formula	symmetry	system	experiment	theory	remark	result
trigonal Ag2AuI3	P3m1	-	-	r2SCAN meta-GGA	-	average volume per atom 35 Å³/atom
orthorhombic Sc2NiSi	Pmn21	-	-	DFT (PBE)	-	magnetic moment per atom 0.0 Bohr magnetons per atom
tetragonal NaTlO	I4/m	-	-	r²SCAN+rVV10	-	formation energy -1.0 eV/atom
antifluorite Na2O	-	-	density = 2.36 g/cm³, cohesive energy = 3.03 eV per atom (heats of formation)	r²SCAN+rVV10	-	mass density 2.50 g/cm³; E_coh 3.09 eV/atom
tetragonal SrTi2OF5	I4mm	-	-	r2SCAN meta-GGA	-	formation energy -3.5 eV/atom
monoclinic Rb2HgBr4	P21/m	-	-	r²SCAN+rVV10	-	shear modulus μ 4 GPa; elastic modulus 10 GPa
monoclinic In2GeSiO7	Cm	-	-	DFT (PBE)	doubtful	directional harmonic mean hole mass ⟨1/mh*⟩⁻¹ 1.697 mₑ
rhombohedral GaAlO3	R3	ε_biax = +3% in the (0001) plane	GaAlO3 (alloy, R-3c): band gap = 6.45 eV (film, XPS energy-loss onset)	GW (G0W0 from PBEsol)	-	calculated Eg 5.4 eV
tetragonal Cs2BaBr4	I-42d	gap: HSE06, wavelength: 589, thickness: 500	-	an independent-particle absorption spectrum (r²SCAN+rVV10, shifted to HSE06's gap)	-	Abbe number (νd) 34.3
tetragonal NiAl	P4/mmm	lattice parameters set to NiZn values	-	WC	-	electronic DOS in a window of about ±0.2 eV centered on the Fermi energy 0.508 states/eV per atom; Fermi velocity averaged over the Fermi surface 5.935 10⁵ m/s; highest spin moment of any atom 0.000 μB
tetragonal Na8PdBi7Sb2	P4/mmm	-	-	r²SCAN+rVV10	-	smallest principal plasma frequency ħω_p 1.30 eV; solar absorptance of a flat surface 31 %; −Re(ε)/Im(ε) at a wavelength of 633 nm 1.89; reflectivity at 633 nm 65 %; luminous transmittance in daylight (10 nm film) 57 %; polarization-dependent reflectance difference (633 nm) 65 points
CdTe, doped with 10^18.5 cm⁻³ Cu, grown at 700 °C with anion share 0.9	-	-	-	HSE (33% exact exchange) with PBEsol spin-orbit shift	-	acceptor level EA 0.100 eV
cubic AuIn2	Fm-3m	ε_biax = -2% in the (001) plane	unstrained AuIn2 (Fm-3m): resistivity = 6.3 μΩ cm (273 K)	DFT (PBEsol)	-	ρ(300 K) 7 micro-ohm cm
K2Pt3O4	R-3m	-	-	r2SCAN meta-GGA	-	static relative permittivity 12
orthorhombic NbZrTi2Si8	Amm2	-	-	r²SCAN+SOC	-	calculated Eg 0.0 eV
tetragonal SrSiAs2	I-42d	-	-	r²SCAN+rVV10	-	calculated Eg (direct) 1.25 eV
orthorhombic ScMnB2	Pnma	NSP calculation	-	r2SCAN meta-GGA	-	shear modulus μ 164 GPa; elastic modulus 390 GPa
B2 ScMg	Pm-3m	-	-	DFT-LDA	-	average volume per atom 22 Å³/atom
trigonal LaTh3N5	P3m1	-	-	HSE06 hybrid DFT	-	calculated Eg (direct) 2.12 eV
monoclinic ordered WTe1.5S0.5	Cm	-	-	r²SCAN+rVV10	-	mass density 8.96 g/cm³; signed distance to the hull of all other phases (positive above) 44 meV per atom; E_coh 4.83 eV/atom
tetragonal Pt4Zn3Ge5	P-4m2	-	-	r2SCAN meta-GGA	-	average volume per atom 18 Å³/atom
monoclinic CaCdSi2O6	C2/c	-	-	r²SCAN, averaged at 300 K	-	mean hole effective mass mh* 2.81 mₑ
hexagonal close-packed La	-	at a pressure of 8 GPa	La (Fm-3m) at ambient pressure: volume = 37.03 Å³/atom (diffraction)	DFT (PBEsol)	-	average volume per atom 27 Å³/atom
orthorhombic Rb2NaOsO6	Fmm2	-	-	r²SCANh	-	average volume per atom 15 Å³/atom